Calculated properties

Ta3VC2 (P3m1, trigonal) by PET-OMat-S (machine-learned potential) → volume per atom 13 Å³/atom
CaAg3Ga2 (Imma, orthorhombic) by DFT-r2SCAN → enthalpy of formation -0.2 eV/atom
α-UO3 (P-3m1, trigonal) by r²SCAN+rVV10 → volume per atom 13 Å³/atom; vs observed: UO3 (Pm-3m): volume = 17.82 Å³/atom (diffraction)
TiNbSi2 (Immm, orthorhombic), (100) facet, 7.1 Å thick film by PW91 (remark: doubtful: it includes the strain energy of another functional's geometry) → surface energy per unit area 1.9 J/m^2
MoCu2Al (F-43m), on the lattice of NiCu2Al by DFT-r2SCAN → calculated band gap Eg 0.0 eV
Rh2Bi3Sb3 (R-3, rhombohedral) by DFT-PBE → calculated density 9.04 g/cm^3, E_compound − E_competing phases 42 meV/atom, cohesive energy 3.64 eV/atom, DOS(EF) 0.046 per eV per atom
NbFe (Pm-3m, cubic), NSP calculation by DFT-r2SCAN → enthalpy of formation 0.3 eV/atom
Sn3Si5 (R3m), -2% biaxial strain in the (0001) plane by DFT (LDA) (remark: doubtful: the gap is so narrow that the bands may be crossed or inverted) → calculated direct band gap 0.034 eV
Sr4FeOS4 (P63mc) by DFT-r2SCAN → calculated density 3.79 g/cm^3, E_compound − E_competing phases 86 meV/atom, cohesive energy 4.82 eV/atom
InTe (P6_3/mmc, hexagonal), 2D form, N = 3 layers by PBE+D3(BJ) → cleavage energy 0.3 J/m^2
Li2NbBiO6 (R3), -1.5% biaxial strain in the (0001) plane by DFT-PBE (remark: doubtful) → hole effective mass (harmonic mean over directions) 2.044 mₑ
NiCuAl (P3m1, trigonal) by DFT-PBEsol → lowest q = 0 optical phonon frequency ν_opt (minus sign if imaginary) 111.9 1/cm, ρph(300 K) in the ab plane 8.907 μΩ·cm, phonon-limited resistivity along the c axis at 300 K 6.298 μΩ·cm, electron-phonon coupling parameter 0.219, electron mean free path λ (300 K) 11.75 nm